Computed values

compound & symmetry & case & functional & remark & V/N [A^3/atom] & experimental value \\
\hline
tetragonal GaPt2SbZr2 & I-42d, #122 & +0.8% uniaxial strain along [110] & DFT (PBEsol) & - & 20.4 & - \\
rhombohedral AlRhS6Sc2 & R-3, #148 & - & hybrid DFT (HSE06) & - & 18.8 & - \\
monoclinic (H3O)Cl·2H2O & Cc, #9 & - & r²SCAN+rVV10 & - & 9.2 & - \\
orthorhombic K7P4Pa & Pmn2_1, #31 & - & r²SCAN+rVV10 & - & 31.6 & - \\
cubic AgBr6Fr2Mo & Fm-3m, #225 & - & DFT (PBEsol) & - & 31.3 & - \\
Y(SeO3)Cl & Pnma & - & DFT (r2SCAN) & - & 18.6 & - \\
tetragonal Al3As2InP2 & P-4m2, #115 & - & PET-OMAD-S (machine-learned potential) & - & 22.8 & - \\
tetragonal Fe3Ir4 & I4/mmm, #139 & - & DFT (r2SCAN) & - & 13.4 & - \\
hexagonal Pt7Ti & P-6m2, #187 & - & DFT (r2SCAN) & - & 15.3 & - \\
tetragonal promethium trifluoride & I4/mmm, #139 & - & DFT (r2SCAN) & - & 11.3 & - \\
NbRuCu & P63/mmc & - & DFT (LDA) & - & 13.7 & - \\
trigonal Ca2Cl2Se & P-3m1, #164 & - & r²SCAN+rVV10 & - & 26.6 & - \\
monoclinic Al3La2Pd2 & C2/m, #12 & - & DFT (r2SCAN) & - & 21.6 & - \\
tetragonal InSn & P4/mmm, #123 & - & DFT (PBEsol) & - & 26.1 & - \\
orthorhombic CoK2Se2 & Ibam, #72 & - & r²SCAN+rVV10 & - & 28.2 & - \\
tetragonal Ni10Si2Tb & P4/nmm, #129 & - & DFT (r2SCAN) & - & 11.7 & volume = 12.06 Å³/atom (diffraction) \\
monoclinic Ag2AuPd5 & P2/m, #10 & - & PET-OMat-S (machine-learned potential) & - & 16.2 & - \\
tetragonal copper(II) oxide & P4_2/mmc, #131 & +2.25% biaxial strain in the (110) plane & DFT (PBEsol) & - & 10.8 & unstrained CuO (C2/c): volume = 10.11 Å³/atom (diffraction) \\
monoclinic InSe6Ti3 & Cm, #8 & - & r²SCAN+rVV10 & - & 25.0 & - \\
monoclinic CH6MnN10 & P2_1/c, #14 & - & r²SCAN+rVV10 & - & 10.6 & volume = 11.12 Å³/atom (230 K, diffraction) \\
orthorhombic gallium orthoarsenate & Cmmm, #65 & - & DFT (PBEsol) & - & 9.6 & GaAsO4 (P3121): volume = 13.63 Å³/atom (293 K, diffraction) \\
cubic MgTm & Pm-3m, #221 & - & r²SCAN-L & - & 28.0 & volume = 26.35 Å³/atom (diffraction) \\
rhombohedral Bi2HfS6Sr & R3, #146 & - & DFT (r2SCAN) & - & 26.4 & - \\
monoclinic O4TaV & P2/c, #13 & - & r²SCAN+U & - & 10.9 & - \\
triclinic AsNb2P7Ta2 & P1, #1 & - & DFT (PBEsol) & - & 15.9 & - \\
orthorhombic In2RhY & Cmcm, #63 & +1.6% biaxial strain in the (100) plane & DFT (PBEsol) & - & 21.3 & - \\
ZnIBr & Ima2 & - & r²SCAN+rVV10 & - & 34.2 & - \\
Ag3BiSe4 & I-42m & +2.4% biaxial strain in the (001) plane & vdW-DF-cx & - & 28.1 & - \\
C15 TiCo2 & Fd-3m & +1% biaxial strain in the (110) plane & PET-MAD-S 1.6 (machine-learned potential) & - & 12.0 & unstrained TiCo2 (Fd-3m): volume = 12.55 Å³/atom (diffraction) \\
orthorhombic P3Sc2Zr & Pnma, #62 & - & DFT (r2SCAN) & - & 18.6 & - \\
LaZn3Bi2Sb & R3m & - & r²SCAN+D4 & - & 28.3 & - \\
tetragonal Pd6RuZn & P4/mmm, #123 & - & optPBE-vdW & doubtful & 15.2 & - \\